Computed values

r2SCAN+rVV10 predicts that WSe3 (P21/m) has a density of 7.75 g/cm³, an energy above competing phases of 214 meV/atom, a cohesive energy of 4.37 eV/atom and a states at Fermi level of 0.23 per eV per atom. HSE gives the point defect Vac_O in Sc2O2S (No. 194) (remark: further charges may be stable) a transition level above valence band (+2/+1) of 1.67 eV, a transition level below conduction band (+2/+1) of 1.52 eV, a transition level above valence band (+1/0) of 2.17 eV and a transition level below conduction band (+1/0) of 1.01 eV. GGA-PBEsol gives monoclinic BaBiO3 (No. 12) (+2% biaxial strain parallel to (001)) a volume of 16.7 Å³ per atom. When unstrained BaBiO3 (C2/m) is measured, the volume is 16.42 Å³/atom (diffraction). r²SCAN predicts that CaCu2Si2 (No. 139) (remark: without LO-TO splitting) has a top optical phonon of 394 cm⁻¹. r²SCAN gives the (001) surface of Sr2RhF7 (P21/c) (ending in Sr over F, F and F, from the bulk band edges) a surface ionization energy of 5.33 eV. r²SCAN gives MgTa2O6 (No. 150) a powder d of 0.28 pm/V, a largest d with pump and harmonic polarised alike of 0.41 pm/V and a Miller ratio of 0.005 pm/V. r²SCAN gives Sr2LuPaO6 (No. 14) a mean Bader charge (Sr) of 1.61 e, a mean Bader charge (Lu) of 2.19 e, a mean Bader charge (Pa) of 2.89 e and a mean Bader charge (O) of -1.38 e. HSE06 with spin–orbit coupling predicts that electrons in CsNa2Cl3·2H2O (C2/c) has a Seebeck coefficient at 900 K (doping 1e+18 per cm³) of -525 μV/K, a Seebeck coefficient at 900 K (doping 1e+19 per cm³) of -329 μV/K and a Seebeck coefficient at 900 K (doping 1e+20 per cm³) of -148 μV/K. r2SCAN+rVV10 gives Nb3SBr7 (No. 156) (300 K) a median free path (heat carriers) of 56 nm, a median speed (heat carriers) of 2.2 km/s and a median lifetime (heat carriers) of 21 ps. r²SCAN predicts that α′-FeCo has an elastic constant (C11) of 310 GPa, an elastic constant (C12) of 147 GPa and an elastic constant (C44) of 152 GPa. r²SCAN predicts that TiCoNiGe (I-4m2) has a field gradient Vzz (Ge) of 6.48 ×10²¹ V/m², a field gradient's asymmetry (Ge) of 0.00, a quadrupole coupling size (Ge) of 30.7 MHz and a highest NQR line (Ge) of 5.12 MHz. r²SCAN predicts that MoBO3 (No. 167) has a bulk modulus of 197 GPa. r²SCAN gives Fe4Zn (No. 87) a reflectance (450 nm) of 51 %, a reflectance (550 nm) of 53 %, a reflectance (633 nm) of 56 % and a reflectance (650 nm) of 57 %. r²SCAN gives Lu2CuO4 (No. 64) an energy of formation of -2.77 eV per atom. SevenNet-0+D3(BJ) (machine-learned potential) gives Li2MgCl2Br2 (Cmmm) a shear modulus (Hill average) of 17.14 GPa, a Young's modulus (Hill average) of 44.01 GPa, a Poisson's ratio (Hill average) of 0.283, a longitudinal speed of sound in a polycrystal of 4.244 km/s, a transverse speed of sound in a polycrystal of 2.333 km/s and an elastic Debye temperature of 284.1 K. GGA-PBEsol predicts that LaTaN2O (No. 154) has a mean electron mass of 0.34 electron masses. HSE12s predicts that La4PTe3 (No. 65) has a computed band gap of 0.00 eV. HSE06 with spin–orbit coupling gives holes in SrCaZnSbP (Cmc21) a highest power factor over relaxation time (300 K) of 2.9 ×10¹⁰ W/(m K² s), a highest power factor over relaxation time (600 K) of 7.9 ×10¹⁰ W/(m K² s) and a highest power factor over relaxation time (900 K) of 14 ×10¹⁰ W/(m K² s). r²SCAN predicts that Y3Ag4Ga2 (No. 12) has an electrons per atom (filled shells, Y 4d) of 2.0, a band centre from the Fermi level (filled shells, Y 4d) of -2.15 eV, an electrons per atom (filled shells, Ag 4d) of 9.7, a band centre from the Fermi level (filled shells, Ag 4d) of -5.15 eV, an electrons per atom (filled shells, Ga 4s) of 1.3 and a band centre from the Fermi level (filled shells, Ga 4s) of -6.44 eV. r2SCAN+rVV10 gives Cs2HgCl (No. 63) a states at Fermi level with spin-orbit coupling of 0.53 per eV per atom. r2SCAN shifted to the HSE06 gap predicts that W2O3(PO4)2 (No. 11) has an onset of direct absorption at 1 per μm of 3.97 eV, a computed onset above band gap of 0.14 eV, an onset of direct absorption at 10 per μm of 4.47 eV, a direct absorption at 589 nm of 0.00 per μm and an efficiency of an ideal solar cell 0.5 μm thick by direct absorption of 0.1 %. r2SCAN+D3(BJ) gives a 2D sheet of HfZr2S3Se3 (No. 146) (3L) a cleavage energy of 0.36 J/m². r²SCAN predicts that VWCo6 (P-6m2) has a bulk modulus of 258 GPa. r²SCAN gives CaBiO3 (R3) an elastic constant (C15) of 8.0 GPa.